Calculated properties

* Ni6Pd2Sn3Sb in Pmm2, +1% uniaxial strain along [001]: r2SCAN+rVV10 average volume per atom 15.9 Å³ per atom
* Fr2RbVF6 in R-3m: r2SCAN+U average volume per atom 20.2 Å³ per atom
* CAsF5N2OS2 in P2_1/c: HSE06+D3 average volume per atom 14.8 Å³ per atom; vs measured: volume 14.87 Å³/atom (diffraction)
* Ti2VSiP5 in P2_12_12_1: r2SCAN+rVV10 average volume per atom 13.7 Å³ per atom
* Ru2W3CN4 in P3m1: r2SCAN+rVV10 average volume per atom 10.3 Å³ per atom
* Al (aluminium) in Pa-3: PET-OMAD-S (machine-learned potential) average volume per atom 16.9 Å³ per atom; vs measured: Al (Fm-3m): volume 16.41 Å³/atom (diffraction)
* Cs2ZnGe3Te8 in P2_12_12_1: HSEsol average volume per atom 35.9 Å³ per atom; vs measured: volume 35.86 Å³/atom (293 K, diffraction)
* Ag2HgSiS3Te in Cm, -1% biaxial strain in the (010) plane: r²SCAN average volume per atom 24.1 Å³ per atom
* L21 Fe2TaAl: r²SCAN average volume per atom 12.6 Å³ per atom
* orthorhombic lithium orthothiostannate: r²SCAN average volume per atom 19.8 Å³ per atom
* NaCuBi2O2Se2 in P-4m2: HSE06 average volume per atom 18.5 Å³ per atom
* CrTaMoO6 in C2/c: r2SCAN+U average volume per atom 11.0 Å³ per atom
* IrB (iridium monoboride) in P6_3/mmc: WC average volume per atom 10.4 Å³ per atom
* Li2TeCl6 in P-31m, +4.5% strain applied along the [1-100] axis: HSE06+D3 average volume per atom 24.6 Å³ per atom
* CdInI3 in C2/m: r2SCAN+rVV10 average volume per atom 40.1 Å³ per atom
* Ti4ZnRh in P4/nmm, 8 GPa: GGA-PBEsol average volume per atom 14.5 Å³ per atom
* InIrO in R-3, spin-paired calculation: r²SCAN average volume per atom 15.0 Å³ per atom
* Sc5NiPd4 in P4/mmm: r²SCAN average volume per atom 17.4 Å³ per atom
* Ag4P2S7 in C2/c: r²SCAN average volume per atom 21.4 Å³ per atom; vs measured: volume 21.02 Å³/atom (diffraction)
* HfRh4Cu2Si in P4/mmm: GGA-PBEsol average volume per atom 13.4 Å³ per atom
* HfVGa in I4/mmm: r²SCAN average volume per atom 17.1 Å³ per atom
* RaNiBr6 in R-3m: SOGGA average volume per atom 27.4 Å³ per atom
* Cs3Ca2H7 in Cmmm: r2SCAN+rVV10 average volume per atom 21.0 Å³ per atom
* Cu6AuGa in P-6m2: r²SCAN average volume per atom 12.6 Å³ per atom